Computed values

Task: estimate the r2SCAN result for AgWO4 [P2/c, No. 13].
Answer: largest spin moment within a sphere 0.41 μB

Task: estimate the r2SCAN result for Cu2GeSeS2 [Imm2, No. 44].
Answer: band centre from the Fermi level (filled shells, Se 4p) -4.52 eV, electrons per atom (filled shells, S 3p) 4.8 and band centre from the Fermi level (filled shells, S 3p) -4.63 eV

Task: estimate the r2SCAN result for TiFeSi2 [Pbam, No. 55].
Answer: formation energy -0.6 eV per atom

Q: What does r²SCAN with HSE06 band edges give for a V3Ir/AlGaSb2 (110) Schottky contact (remark: this method failed its lab check)?
A: The electron barrier is 0.49 eV and the hole barrier is 0.36 eV.

Task: estimate the DD-RSH-CAM result for a native Hf interstitial in BaHfN2 [P4/nmm, No. 129] (remark: further charges may be stable).
Answer: transition level above valence band (+1/0) 2.61 eV and transition level below conduction band (+1/0) 0.00 eV

Task: estimate the r2SCAN result for MgAlF6 [Fm-3m, No. 225].
Answer: plasma frequency 1.57 eV, rms Fermi velocity 1.43 ×10⁵ m/s, resistivity times mean free path 29.3 ×10⁻¹⁶ Ω m² and spin polarisation of current -100 %

Task: estimate the r2SCAN result for Y4SnN3 [P6_3/mmc, No. 194].
Answer: electrons per atom (filled shells, Y 4d) 1.6, band centre from the Fermi level (filled shells, Y 4d) -3.21 eV, electrons per atom (filled shells, Sn 5s) 1.5, band centre from the Fermi level (filled shells, Sn 5s) -7.35 eV, electrons per atom (filled shells, Sn 5p) 2.8 and band centre from the Fermi level (filled shells, Sn 5p) -2.39 eV

Q: What does r²SCAN+rVV10 give for MgGa2SnAs4 [I-42m, No. 121]?
A: The electron mass (in the ab plane) is 0.072 m_e and the electron mass (along c) is 0.075 m_e.

Q: What does r²SCAN with HSE06 band edges give for Cd-site In in orthorhombic Cu2CdGeSe4?
A: The transition level above valence band (+1/0) is 0.93 eV and the transition level below conduction band (+1/0) is 0.01 eV.

Q: What does r²SCAN+rVV10 give for C2H12BI3N2 [P2_1/m, No. 11]?
A: The bulk over shear modulus is 2.52, the longitudinal sound speed is 2.44 km/s, the transverse sound speed is 1.24 km/s, the mean sound speed is 1.39 km/s, the Debye temperature is 175 K and the minimum lattice thermal conductivity is 0.49 W/(m K).

Task: estimate the LDA result for 1T-Nb2CS2 [P-3m1, No. 164] (under 1 GPa).
Answer: volume 15 Å³ per atom
In the lab, Nb2CS2 (P-3m1) at ambient pressure shows a volume of 15.82 Å³/atom (diffraction).

Task: estimate the r²SCAN+rVV10 result for FrHo5S8 [C2/m, No. 12] (remark: 4f levels left out).
Answer: energy above hull 1 meV/atom, density 5.83 g/cm³ and formation energy with spin-orbit coupling -2.339 eV/atom